{"formula": "PrFeSi2", "sg": "Cmcm", "xc": "r²SCAN", "volume [Å³ per atom]": 18.1, "lab value": "volume = 17.55 Å³/atom (diffraction)"}
{"formula": "Ga2VO4", "sg": "Imma", "xc": "r²SCAN+U", "mean on site force constant (Ga) [N/m]": 278, "mean on site force constant (V) [N/m]": 303, "mean on site force constant (O) [N/m]": 225}
{"formula": "Cu2CdSiTeSe3", "sg": "Cm", "xc": "HSE06", "volume [Å³ per atom]": 24.1}
{"formula": "tetragonal ScVO4 (110) covered by trigonal CaSb2O6 (11-20)", "xc": "r²SCAN+rVV10 with HSE06 band edges", "valence offset (film less substrate) [eV]": -0.36, "conduction offset (film less substrate) [eV]": 0.31}
{"formula": "SrTa2Si2C", "sg": "P4/mmm", "xc": "PBEsol", "elastic constant C33 [GPa]": 217.8, "elastic constant C44 [GPa]": 80.45, "Drude plasma energy (mean over directions) [eV]": 2.727, "Drude plasma energy (in the basal plane) [eV]": 3.018, "Drude plasma energy (along c) [eV]": 2.025, "resistivity times mean free path, ρλ (mean over directions) [10⁻¹⁶ Ω m²]": 27.59}
{"formula": "Ti2AuZn", "sg": "I4/mmm", "xc": "PET-OMat-S (machine-learned potential)", "volume [Å³ per atom]": 16.4}
{"formula": "Ca3HfZr2N6", "sg": "C2/m", "case": "substitutional Li on the Ca site (Li_Ca), 2a site at (0, 0, 0)", "xc": "DD-RSH-CAM", "transition level above valence band (0/-1) [eV]": 0.00, "transition level below conduction band (0/-1) [eV]": 1.54}
{"formula": "ordered Sc0.75Ga0.25N", "sg": "R3m", "xc": "r²SCAN", "energy of formation [eV per atom]": -1.66}
{"formula": "1T-PdTe2", "case": "-1.5% strain applied along the [0001] axis", "xc": "r²SCAN", "lattice constant a [Å]": 4.080, "lattice constant c [Å]": 5.179, "density [g/cm³]": 8.042, "mean distance to the nearest neighbour [Å]": 2.720, "shortest distance from Te to its first shell of neighbours [Å]": 2.720, "longest distance from Te to its first shell of neighbours [Å]": 2.720, "lab value": "unstrained PdTe2 (Cd(OH)2 (C6) type, P-3m1): a = 4.028 Å, density = 8.3 g/cm³ (single crystal, X-ray density)"}
{"formula": "InAgSn8", "sg": "C222", "xc": "PBEsol", "remark": "without LO-TO splitting", "top optical phonon [cm⁻¹]": 146}
{"formula": "MnPtAl", "sg": "P63/mmc", "xc": "PBEsol", "volume [Å³ per atom]": 14.1}
{"formula": "In4GaSn", "sg": "P4/mmm", "xc": "r²SCAN", "electrons per atom (filled shells, Ga 4p)": 1.7, "band centre from the Fermi level (filled shells, Ga 4p) [eV]": -3.44, "electrons per atom (filled shells, Sn 5s)": 1.6, "band centre from the Fermi level (filled shells, Sn 5s) [eV]": -6.46, "electrons per atom (filled shells, Sn 5p)": 2.3, "band centre from the Fermi level (filled shells, Sn 5p) [eV]": -3.03}
{"formula": "BaEuIr2Ge6", "sg": "Amm2", "xc": "MACE-MPA-0 (machine-learned potential)", "lowest optical phonon at the zone centre (negative if imaginary) [cm⁻¹]": 49.33}
{"formula": "LiVO2", "sg": "C2/m", "xc": "r²SCAN+U", "largest spin moment within a sphere [μB]": 1.48}
{"formula": "BaCa6O(PO4)4", "sg": "R-3m", "xc": "r²SCAN", "computed band gap [eV]": 5.00}
{"formula": "Li4CuNI2", "sg": "Immm", "xc": "LDA", "lowest optical phonon at the zone centre (negative if imaginary) [cm⁻¹]": 56.52}
{"formula": "Ba2ErBiO6", "sg": "Fm-3m", "xc": "PBEsol", "density of states within about 0.2 eV of the Fermi level [states/eV per atom]": 0.660, "spin polarisation near the Fermi level [%]": -100, "largest spin moment on one atom [μB]": 2.870}
{"formula": "ordered HgTe0.75S0.25", "sg": "P-4m2", "xc": "r²SCAN+rVV10", "electrons per atom (filled shells, Hg 5d)": 10, "band centre from the Fermi level (filled shells, Hg 5d) [eV]": -7.01, "electrons per atom (filled shells, Te 5s)": 1.9, "band centre from the Fermi level (filled shells, Te 5s) [eV]": -11.33, "electrons per atom (filled shells, Te 5p)": 4.8, "band centre from the Fermi level (filled shells, Te 5p) [eV]": -2.46}
{"formula": "Zr2PdAl3", "sg": "R-3m", "xc": "r²SCAN", "interband ε2 (3 eV)": 12, "interband ε2 (5 eV)": 10}
{"formula": "ordered TiTe1.5Se0.5", "sg": "Pm", "xc": "r²SCAN+rVV10", "bulk modulus [GPa]": 30}
{"formula": "Y3Ir2Ga", "sg": "P4/mmm", "xc": "r²SCAN", "colour CIELAB (L*)": 75, "colour CIELAB (a*)": 6, "colour CIELAB (b*)": 7, "colour CIELAB (C*)": 9}
{"formula": "CsISO2", "sg": "Cm", "xc": "PBEsol", "highest zone-centre vibration of the computed cell [cm⁻¹]": 740.2, "energy of mixing from CsIO3 and CsIS3 in the R3m structure [meV/atom]": 72.99}
{"formula": "LaPd2Sn3", "sg": "Pbcm", "xc": "r²SCAN", "energy of formation [eV per atom]": -0.74}
{"formula": "U2SnS6", "sg": "C2/m", "xc": "r²SCAN+rVV10", "hole mass (at 7° from the normal to the ab plane) [m_e]": 1.1, "hole mass (along b) [m_e]": 1.8, "hole mass (at 7° from a) [m_e]": 15}
{"formula": "HgCd2PuO6", "sg": "P1", "xc": "r²SCAN+U", "other spins edge below the valence band top [eV]": 0.51, "other spins edge above the conduction band bottom [eV]": 0.53}
{"formula": "Cd3Be2STe4", "sg": "Cm", "xc": "HSE06", "energy of formation [eV per atom]": -0.57}
{"formula": "CsHg2Br5", "sg": "P21/m", "xc": "r²SCAN+rVV10", "elastic constant (C46) [GPa]": -0.1}
{"formula": "Ba3Pd2O7", "sg": "I4/mmm", "xc": "r²SCAN", "nearest neighbours (Pd–O) [Å]": 1.99, "nearest neighbours (Ba–O) [Å]": 2.68}
{"formula": "YB", "sg": "Cmcm", "xc": "r²SCAN", "superconducting temperature at other mu star (0.10) [K]": 1.6, "superconducting temperature at other mu star (0.16) [K]": 0.32}
{"formula": "(010)-oriented Ti2HgBr4 surface", "sg": "C2/m", "case": "6.9 Å slab", "xc": "PBEsol", "surface electron affinity [eV]": 3.99}
{"formula": "(10-10)-oriented Ca2Au6Si3 surface", "sg": "R-3c", "xc": "r²SCAN", "work function [eV]": 4.21}
{"formula": "Ba2(BO3)Br", "sg": "P-3m1", "case": "O antisite on the Br site (O_Br)", "xc": "r²SCAN with HSE06 band edges", "zero phonon line (electron capture at charge 0) [eV]": 3.50, "relaxation energy (electron capture at charge 0) [eV]": 1.27, "mean phonon energy (electron capture at charge 0) [meV]": 27, "lower bound on the Huang Rhys factor (electron capture at charge 0)": 46.5, "classical barrier to nonradiative capture (electron capture at charge 0) [eV]": 0.99, "emission peak if radiative (electron capture at charge 0) [eV]": 2.24}